Q: What does r2SCAN+rVV10 give for Mn3Si2Te6 (manganese silicon telluride) (P-31c)?
A: The isochoric heat capacity (50 K) is 121 J/(mol K), the isochoric heat capacity (100 K) is 196 J/(mol K), the isochoric heat capacity (200 K) is 243 J/(mol K), the isochoric heat capacity (298 K) is 258 J/(mol K), the isochoric heat capacity (600 K) is 271 J/(mol K) and the isochoric heat capacity (1000 K) is 273 J/(mol K).

Q: What does r2SCAN+U give for La2ZnCoO6 (R-3)?
A: The isochoric heat capacity (50 K) is 36 J/(mol K), the isochoric heat capacity (100 K) is 92 J/(mol K), the isochoric heat capacity (200 K) is 166 J/(mol K), the isochoric heat capacity (298 K) is 202 J/(mol K), the isochoric heat capacity (600 K) is 235 J/(mol K) and the isochoric heat capacity (1000 K) is 244 J/(mol K).

Q: What does r2SCAN+U give for Sc2CoO4 (Fd-3m)?
A: The isochoric heat capacity (50 K) is 11.9 J/(mol K), the isochoric heat capacity (100 K) is 44.8 J/(mol K), the isochoric heat capacity (200 K) is 104.3 J/(mol K), the isochoric heat capacity (298 K) is 134.4 J/(mol K), the isochoric heat capacity (600 K) is 163.1 J/(mol K) and the isochoric heat capacity (1000 K) is 170.1 J/(mol K).

Q: What does r2SCAN+rVV10 give for Ba2MgP2 (Ibam)?
A: The isochoric heat capacity (50 K) is 44.0 J/(mol K), the isochoric heat capacity (100 K) is 80.5 J/(mol K), the isochoric heat capacity (200 K) is 108.5 J/(mol K), the isochoric heat capacity (298 K) is 117.0 J/(mol K), the isochoric heat capacity (600 K) is 122.5 J/(mol K) and the isochoric heat capacity (1000 K) is 124.0 J/(mol K).

Q: What does r²SCAN give for ZnLuPO (R-3m)?
A: The isochoric heat capacity (50 K) is 22.4 J/(mol K), the isochoric heat capacity (100 K) is 48.0 J/(mol K), the isochoric heat capacity (200 K) is 76.0 J/(mol K), the isochoric heat capacity (298 K) is 87.2 J/(mol K), the isochoric heat capacity (600 K) is 96.4 J/(mol K) and the isochoric heat capacity (1000 K) is 98.4 J/(mol K).

Task: estimate the r2SCAN+U result for Nb2MoO6 (P2/c).
Answer: isochoric heat capacity (50 K) 18.9 J/(mol K), isochoric heat capacity (100 K) 61.2 J/(mol K), isochoric heat capacity (200 K) 132.3 J/(mol K), isochoric heat capacity (298 K) 170.1 J/(mol K), isochoric heat capacity (600 K) 207.9 J/(mol K) and isochoric heat capacity (1000 K) 217.8 J/(mol K)

Task: estimate the r²SCAN result for CuPdAsO (P4/nmm).
Answer: isochoric heat capacity (50 K) 26.0 J/(mol K), isochoric heat capacity (100 K) 55.6 J/(mol K), isochoric heat capacity (200 K) 81.2 J/(mol K), isochoric heat capacity (298 K) 90.0 J/(mol K), isochoric heat capacity (600 K) 97.2 J/(mol K) and isochoric heat capacity (1000 K) 98.8 J/(mol K)

Q: What does r2SCAN+rVV10 give for Hg2AgRb2Cl8 (C2/m)?
A: The isochoric heat capacity (50 K) is 161 J/(mol K), the isochoric heat capacity (100 K) is 243 J/(mol K), the isochoric heat capacity (200 K) is 296 J/(mol K), the isochoric heat capacity (298 K) is 311 J/(mol K), the isochoric heat capacity (600 K) is 321 J/(mol K) and the isochoric heat capacity (1000 K) is 322 J/(mol K).

Q: What does r2SCAN+rVV10 give for artroeite (PbAlO2H2F3)?
A: The isochoric heat capacity (50 K) is 30.6 J/(mol K), the isochoric heat capacity (100 K) is 64.8 J/(mol K), the isochoric heat capacity (200 K) is 117.0 J/(mol K), the isochoric heat capacity (298 K) is 148.5 J/(mol K), the isochoric heat capacity (600 K) is 187.2 J/(mol K) and the isochoric heat capacity (1000 K) is 202.5 J/(mol K).

Task: estimate the r2SCAN+rVV10 result for ordered Hg0.5Zn0.5Te (R3m).
Answer: isochoric heat capacity (50 K) 25.8 J/(mol K), isochoric heat capacity (100 K) 40.2 J/(mol K), isochoric heat capacity (200 K) 47.0 J/(mol K), isochoric heat capacity (298 K) 48.6 J/(mol K), isochoric heat capacity (600 K) 49.6 J/(mol K) and isochoric heat capacity (1000 K) 49.8 J/(mol K)

Q: What does r²SCAN give for Ag2CO3 (disilver carbonate) (P2_1/m)?
A: The isochoric heat capacity (50 K) is 39.6 J/(mol K), the isochoric heat capacity (100 K) is 69.0 J/(mol K), the isochoric heat capacity (200 K) is 92.4 J/(mol K), the isochoric heat capacity (298 K) is 106.2 J/(mol K), the isochoric heat capacity (600 K) is 129.6 J/(mol K) and the isochoric heat capacity (1000 K) is 141.0 J/(mol K).
Experiment gives it a heat capacity of 112.26 J/(mol K) (298 K).

Q: What does r2SCAN+rVV10 give for Ga2Te3 (Cc)?
A: The isochoric heat capacity (50 K) is 56.0 J/(mol K), the isochoric heat capacity (100 K) is 93.0 J/(mol K), the isochoric heat capacity (200 K) is 114.5 J/(mol K), the isochoric heat capacity (298 K) is 120.0 J/(mol K), the isochoric heat capacity (600 K) is 123.5 J/(mol K) and the isochoric heat capacity (1000 K) is 124.5 J/(mol K).
As measured, Ga2Te3 (cubic zinc blende with disordered cation vacancies, F-43m) has a heat capacity of 125.1 J/(mol K) (powder, 298 K, Tian-Calvet and relaxation calorimetry).

Q: What does r2SCAN+rVV10 give for UMgBa3S6 (R-3c)?
A: The isochoric heat capacity (50 K) is 84 J/(mol K), the isochoric heat capacity (100 K) is 172 J/(mol K), the isochoric heat capacity (200 K) is 239 J/(mol K), the isochoric heat capacity (298 K) is 256 J/(mol K), the isochoric heat capacity (600 K) is 270 J/(mol K) and the isochoric heat capacity (1000 K) is 273 J/(mol K).

Q: What does r²SCAN give for ordered Cs0.75Li0.25F (C2/m)?
A: The isochoric heat capacity (50 K) is 20.4 J/(mol K), the isochoric heat capacity (100 K) is 33.0 J/(mol K), the isochoric heat capacity (200 K) is 42.6 J/(mol K), the isochoric heat capacity (298 K) is 46.0 J/(mol K), the isochoric heat capacity (600 K) is 48.8 J/(mol K) and the isochoric heat capacity (1000 K) is 49.4 J/(mol K).

Task: estimate the r²SCAN result for HoPS4 (holmium thiophosphate) (I4_1/acd).
Answer: isochoric heat capacity (50 K) 36.6 J/(mol K), isochoric heat capacity (100 K) 74.4 J/(mol K), isochoric heat capacity (200 K) 112.2 J/(mol K), isochoric heat capacity (298 K) 128.4 J/(mol K), isochoric heat capacity (600 K) 143.4 J/(mol K) and isochoric heat capacity (1000 K) 147.6 J/(mol K)

Task: estimate the r²SCAN result for AgCu2PS4 (Pmn21).
Answer: isochoric heat capacity (50 K) 56.0 J/(mol K), isochoric heat capacity (100 K) 105.6 J/(mol K), isochoric heat capacity (200 K) 157.6 J/(mol K), isochoric heat capacity (298 K) 177.6 J/(mol K), isochoric heat capacity (600 K) 193.6 J/(mol K) and isochoric heat capacity (1000 K) 197.6 J/(mol K)